Simulation summary

We ran r2SCAN+U on LiCoCrO4 (space group Imma, no. 74) and found that its atomic volume is 9.6 Å3/atom.
Measurements on MgO (Fm-3m) find a volume of 9.33 Å³/atom (diffraction). When MgO (magnesia) is calculated with DFT (r2SCAN), the atomic volume is 9.2 Å3/atom.
We ran r2SCAN+U on K2AgCoF6 (space group Fm-3m, no. 225) and found that its atomic volume is 15.3 Å3/atom.
We ran PET-MAD-S 1.6 (machine-learned potential) on GeC (germanium carbide) (space group R-3m, no. 166) (+1% uniaxial strain along [1-100]) and found that its atomic volume is 12.3 Å3/atom.
We ran DFT (PBE) on LiTmIr2 (space group Fm-3m, no. 225) and found that its atomic volume is 16.2 Å3/atom.
We ran DFT (PBEsol) on D022 vanadium trialuminide (space group I4/mmm, no. 139) and found that its atomic volume is 14.4 Å3/atom.
When Nb2W2C3 (space group I4/mmm, no. 139) is calculated with DFT (r2SCAN), the atomic volume is 12.0 Å3/atom.
When Li2ReO4 (space group Cmce, no. 64) is calculated with DFT (PBEsol), the atomic volume is 10.2 Å3/atom.
When La2YS (space group I4/mmm, no. 139) is calculated with DFT (r2SCAN), the atomic volume is 31.4 Å3/atom.
When TiMnCoSi (space group P42/mmc) is calculated with DFT (r2SCAN), the atomic volume is 11.5 Å3/atom.
In experiments on unstrained BaF2 (Fm-3m), the volume is 19.86 Å³/atom (diffraction). We ran DFT (LDA) on frankdicksonite (barium fluoride) (-1.5% uniaxial strain along [110]) and found that its atomic volume is 18.3 Å3/atom.
In the lab, Li2HfF6 (P-31m) shows a volume of 11.06 Å³/atom (293 K, diffraction). We ran DFT (r2SCAN) on Li2HfF6 (lithium hexafluorohafnate) (space group P-31m, no. 162) and found that its atomic volume is 10.9 Å3/atom.
We ran DFT (r2SCAN) on Si4P3H7 (space group P31m) and found that its atomic volume is 21.7 Å3/atom.
We ran rev-vdW-DF2 on LiBiTe2 (space group I4_1/amd, no. 141) and found that its atomic volume is 29.8 Å3/atom.
In the lab, PbTe (Fm-3m) shows a volume of 33.73 Å³/atom (diffraction). When rock-salt lead(II) telluride (space group Fm-3m, no. 225) is calculated with GFN1-xTB (tight binding), the atomic volume is 30.2 Å3/atom.
In the lab, unstrained C (Fd-3m) shows a volume of 5.67 Å³/atom (323 K, diffraction). We ran DFT (PBE) on C (space group Fd-3m) (-3% uniaxial strain along [001]) and found that its atomic volume is 5.6 Å3/atom.
In the lab, PtAs2 (Pa-3) shows a volume of 17.70 Å³/atom (diffraction). When PtAs2 (space group Pa-3) is calculated with DFT (r2SCAN), the atomic volume is 18.1 Å3/atom.
When LiAlF4 (lithium tetrafluoroaluminate) (space group Cmcm, no. 63) is calculated with DFT (r2SCAN), the atomic volume is 10.9 Å3/atom.
We ran hybrid DFT (HSE06) on TlTaO4 (space group I41/a) and found that its atomic volume is 12.2 Å3/atom.
When Li3AlB2C2 (space group P3m1, no. 156) is calculated with DFT (r2SCAN), the atomic volume is 9.6 Å3/atom.
When ScCrAl (space group Imma) is calculated with DFT (PBE), the atomic volume is 17.3 Å3/atom.
When ScZrTe2 (space group P-6m2, no. 187) is calculated with DFT (PBEsol), the atomic volume is 23.8 Å3/atom.
We ran GFN1-xTB (tight binding) on ordered Si0.5Ge0.5 (space group Pmma, no. 51) (-0.5% biaxial strain in the (001) plane) and found that its atomic volume is 23.0 Å3/atom.
When Mn4Ni4SnAs3 (space group I-42m) is calculated with DFT (r2SCAN), the atomic volume is 15.2 Å3/atom.
We ran DFT (PBEsol) on ordered Cs0.5Rb0.5Cl (space group P4/mmm, no. 123) and found that its atomic volume is 38.4 Å3/atom.
When unstrained AuZn (Pm-3m) is measured, the volume is 16.23 Å³/atom (diffraction). When B2 AuZn (space group Pm-3m) (+1% uniaxial strain along [111]) is calculated with DFT (PBEsol), the atomic volume is 15.4 Å3/atom.
When NaTe2O6 (space group C2/m) is calculated with DFT (r2SCAN), the atomic volume is 15.4 Å3/atom.
Experimentally, RuGa (Pm-3m) at ambient pressure has a volume of 13.64 Å³/atom (diffraction). We ran DFT (PBE) on B2 RuGa (at 6 GPa) and found that its atomic volume is 13.6 Å3/atom.
We ran DFT (PBEsol) on TaBeB (space group P-6m2, no. 187) and found that its atomic volume is 9.8 Å3/atom.
When MoBr4 (molybdenum tetrabromide) (space group P2/c, no. 13) is calculated with r2SCAN+rVV10, the atomic volume is 29.4 Å3/atom.
When Li2Co2(SO4)3 (space group Fmm2, no. 42) is calculated with r2SCAN+U, the atomic volume is 10.8 Å3/atom.
We ran DFT (PBE) on InBSb2 (space group P-4m2) and found that its atomic volume is 26.5 Å3/atom.